Simulation summary

1. Zn2SiO4 in I-42d, interstitial Si: r2SCAN with HSE06 band edges (remark: further charges may be stable) transition level (4+/2+) above E$_{v}$ 2.30 eV, transition level (4+/2+) below E$_{c}$ 2.43 eV, transition level (2+/0) above E$_{v}$ 4.02 eV, transition level (2+/0) below E$_{c}$ 0.72 eV
2. Lu$_{2}$(CN$_{2}$)$_{3}$ in R32: DFT-r2SCAN energy spacing of the two uppermost valence bands 0.07 eV
3. Y$_{2}$Ir$_{3}$Ge$_{5}$ in Cmc2$_{1}$: DFT-r2SCAN (ρλ)_max (worst transport axis) 60.5 ×10⁻¹⁶ Ω m²
4. Al2AsSb in R3m, on the lattice of Ga2AsSb: DFT-r2SCAN theoretical lowest direct band-gap energy E$_{dir}$ 1.100 eV
5. beta-BaZn$_{2}$P$_{2}$: DFT-r2SCAN mean phonon frequency 164 1/cm, Debye temperature from the first moment of the phonon density of states 314 K, maximum phonon gap width Δω$_{max}$ 33 1/cm, phonon zero-point energy E$_{ZP}$ 30.4 meV per atom, constant-volume specific heat capacity at 298 K 0.354 J/g·K
6. C$_{12}$H$_{19}$N$_{3}$O$_{3}$ in P2$_{1}$: r2SCAN+rVV10 cell volume per atom 9 Å3/atom
7. Ag$_{2}$In$_{2}$GeSe$_{6}$ in Cc, Al$_{\mathrm{Ge}}$ center, on 1 of 4 sublattice sites: DFT-HSE06 theoretical widest gap in the density of states around E$_{F}$ 1.312 eV, theoretical occupied-unoccupied gap 0.000 eV; vs experiment: undoped Ag2In2GeSe6 (Cc): optical gap 1.59 eV (single crystal, 200 K)
8. A15 V3Si in Pm-3n: PBEsol+DMFT largest screened d-shell local moment in the paramagnetic phase 0.287 μB, largest instantaneous d-shell magnetic moment 1.868 μB, quasiparticle mass enhancement 1.292
9. Sc$_{3}$IrO$_{6}$ in R$\bar{3}$: DFT-r2SCAN root-mean-square displacement of Sc along one axis at 298 K 0.066 Å, root-mean-square displacement of Ir along one axis at 298 K 0.055 Å, root-mean-square displacement of O along one axis at 298 K 0.075 Å
10. Y$_{2}$CoIr$_{3}$ in R$\bar{3}$m: DFT-r2SCAN yttrium 4d density of states at the Fermi energy per eV per yttrium atom 0.28, cobalt 3d density of states at the Fermi energy per eV per cobalt atom 0.84, iridium 5d density of states at the Fermi energy per eV per iridium atom 0.46
11. CuO in P4$_{2}$/mmc: r2SCAN and PBEsol+U high-frequency dielectric constant ε$_{∞}$ 8.49, ionic dielectric constant ε$_{ion}$ 2.30, refractive index 2.91, birefringence δ 0.505, optical reflectivity at photon energies below E$_{g}$ 0.239, electronic polarizability α$_{e}$ 3.67 Å³ per formula unit; vs experiment: CuO (C2/c): electronic permittivity 6.45 (polycrystal, ellipsometry), refractive index 2.63 (at 589 nm, 298 K); CuO (tenorite, C2/c): size of the birefringence 0.54 (single crystal)
12. C$_{3}$H$_{6}$S$_{4}$ in P2$_{1}$/c: r2SCAN+rVV10 bulk elastic modulus 14 GPa